With DFT-HSE06, we obtain for LuCu5 [F-43m] (on the lattice of UCu5) a calculated energy gap of 0.00 eV.
Calculations on Sc3Ir7B2 [Cmmm, #65] with DFT-r2SCAN yield a calculated energy gap of 0.00 eV.
When SiO2 (amorphous, fused silica) is measured, the band gap is 9.0 eV (298 K). With DFT-r2SCAN, we obtain for SiO2 [Pnma] a calculated energy gap of 6.22 eV.
With DFT-r2SCAN, we obtain for Rh6Zn3Al2Ga [Cmmm, #65] a calculated energy gap of 0.00 eV.
With DFT-PBEsol, we obtain for PtAg3 [P63/mmc, #194] a calculated energy gap of 0.00 eV.
With r2SCANh, we obtain for MgVO2 [C2/m] a calculated energy gap of 3.13 eV.
Calculations on wolframite indium orthotantalate [P2/c, #13] (r2SCAN-optimized structure) with an optimally tuned hybrid with spin-orbit coupling yield a calculated energy gap of 5.88 eV.
With DFT-HSE06, we obtain for SrMnCoP2 [I-4m2, #119] a calculated energy gap of 0.00 eV.
Calculations on In2Sn2Se5 [C2/m, #12] with DFT-HSE06 yield a calculated energy gap of 0.53 eV.
With DFT-HSE06, we obtain for MgV3Si2O8 [R-3m, #166] a calculated energy gap of 3.35 eV.
Calculations on the (11-20) surface of MgZnGa [P-6m2] (6.5 Å film) with PBEsol+D3(BJ) yield a calculated energy gap of 0.00 eV.
With DFT-r2SCAN, we obtain for MgAg4Zn8 [Pmm2, #25] a calculated energy gap of 0.00 eV.
Calculations on NbW2Mo3 [Amm2, #38] with DFT-HSE06 yield a calculated energy gap of 0.00 eV.
With DFT-r2SCAN, we obtain for Ca2Ag3Ga [R-3m, #166] a calculated energy gap of 0.00 eV.
Calculations on Ta2Pd3 [Fmmm, #69] with DFT-PBEsol yield a calculated energy gap of 0.00 eV.
With DFT-PBEsol, we obtain for the (110) surface of Hf3TaFe4 [P4/mmm] (10.9 Å film) a calculated energy gap of 0.00 eV.
Calculations on calcium imide [Pnma, #62] with DFT-r2SCAN yield a calculated energy gap of 1.95 eV.
Calculations on K2NaZnH5 [I4/mcm, #140] with DFT-HSE06 yield a calculated energy gap of 4.04 eV.
Experiment gives In4Te3 (Pnnm) a band gap of 0.48 eV. Calculations on In4Te3 [Pnnm] (on the r2SCAN+rVV10 structure) with DD-r2SCANH (remark: without spin–orbit coupling, which may invert its bands) yield a calculated energy gap of 0.52 eV.
With evGW0@r2SCAN, we obtain for carbon diselenide [P42/mnm, #136] a calculated energy gap of 4.61 eV.
Calculations on Ca4Bi2O9 [P-3c1, #165] with DFT-r2SCAN yield a calculated energy gap of 2.09 eV.
Calculations on LiIn2CrBr6 [P21/c] with r2SCAN+U+rVV10 yield a calculated energy gap of 0.77 eV.
Calculations on HfTiSe2Te2 [C2/m, #12] with r2SCAN+rVV10 yield a calculated energy gap of 0.00 eV.
Calculations on Sr4Hf3O10 [I4/mmm, #139] (under 15 GPa pressure) with B3LYP yield a calculated energy gap of 5.72 eV.
With r2SCAN+rVV10, we obtain for ScRhIn [P-62m, #189] a calculated energy gap of 0.00 eV.
Calculations on LaZrPd2Sb2 [P-3m1, #164] with DFT-r2SCAN yield a calculated energy gap of 0.00 eV.
With TM, we obtain for Mg4STe2Se [Pm, #6] a calculated energy gap of 1.81 eV.
In the lab, Hf3Ge2 (P4/mbm) shows a band gap of 0 eV (metallic, no gap). With rSCAN, we obtain for Hf3Ge2 [P4/mbm, #127] a calculated energy gap of 0.00 eV.
Calculations on ScBi2Se4Cl [C2/m, #12] with DFT (LDA) yield a calculated energy gap of 0.90 eV.
Calculations on In4Ga3AlSb8 [P-4m2, #115] with r2SCAN0 yield a calculated energy gap of 1.24 eV.
With DFT-HSE06, we obtain for Sr3AsBrCl2 [P4/mmm] a calculated energy gap of 2.25 eV.
Measurements on SnO2 (rutile, P42/mnm) find a band gap of 3.7 eV (0 K). With DFT-HSE06, we obtain for tin(IV) oxide [Pbcn, #60] a calculated energy gap of 3.02 eV.